Computed values

crystal & space group & experimental value & theory & calculated band-gap energy [eV] \\
\hline
hexagonal K2SiF6 & P63mc & K2SiF6 (Fm-3m): optical gap 9.6 eV (powder, 7.3 K, exciton peak in synchrotron VUV luminescence excitation spectrum) & G0W0 with spin-orbit coupling & 12.8 \\